Formula & Space group & System & Method & Remark & Mean atomic volume [Å3/atom] & observed \\
\hline
MgNi2 & P63/mmc & - & r2SCAN meta-GGA & - & 12.8 & - \\
SiGeS4 & #4 & - & r2SCAN+D3(BJ) & - & 23.6 & - \\
Cu2RuTe3 & #31 & without spin polarization & r2SCAN+rVV10 & - & 20.5 & - \\
Heusler ScPd2Al & #225 & - & PET-MAD-S 1.6 (machine-learned potential) & - & 15.9 & - \\
PtInSb & #216 & - & r2SCAN meta-GGA & - & 22.6 & - \\
CH4As2Te & #14 & - & rVV10 & - & 18.9 & - \\
Ba2Ir2BGe2 & #12 & - & r2SCAN meta-GGA & - & 23.5 & - \\
Ca2SrCl6 & P-62m & - & vdW-DF2 & - & 25.1 & - \\
RuF2Cl2 & #65 & - & rVV10 & not the ground state & 17.9 & - \\
In2CoSn & #216 & - & r2SCAN meta-GGA & - & 20.4 & - \\
In4Al2P3Sb3 & #156 & - & mBEEF & - & 28.4 & - \\
Na4FeIn3O8 & R-3m & - & r2SCAN+U & - & 11.9 & - \\
ZrIrCuSn & #216 & - & r2SCAN meta-GGA & - & 16.9 & - \\
Al3S4 & #227 & - & DFT-LDA & - & 17.5 & - \\
Mg3HgTe4 & #215 & - & r2SCAN meta-GGA & - & 34.1 & - \\
Zr2SiC & #194 & - & r2SCAN meta-GGA & - & 16.2 & - \\
Ta3Sn & Pm-3n & - & PET-OMat-S (machine-learned potential) & - & 18.8 & volume 18.36 Å³/atom (diffraction) \\
Fe2N & P-1 & - & r2SCAN meta-GGA & - & 10.2 & Fe2N (P-31m): volume 9.75 Å³/atom (diffraction) \\
MgZn3S2Te2 & #160 & - & DFT-LDA & - & 23.8 & - \\
CH4LiN3 & #14 & - & r2SCAN+rVV10 & - & 7.8 & volume 8.04 Å³/atom (100 K, diffraction) \\
CsAuBr2Cl6 & #1 & - & r2SCAN+rVV10 & - & 31.0 & - \\
KCuS & Pnma & - & r2SCAN+rVV10 & - & 28.6 & - \\
WRe3CoIr3 & #187 & - & r2SCAN meta-GGA & - & 14.1 & - \\
Ca4AsSbO & #107 & (100) biaxial strain, ε = +1.6% & HSE06 hybrid DFT & - & 25.0 & - \\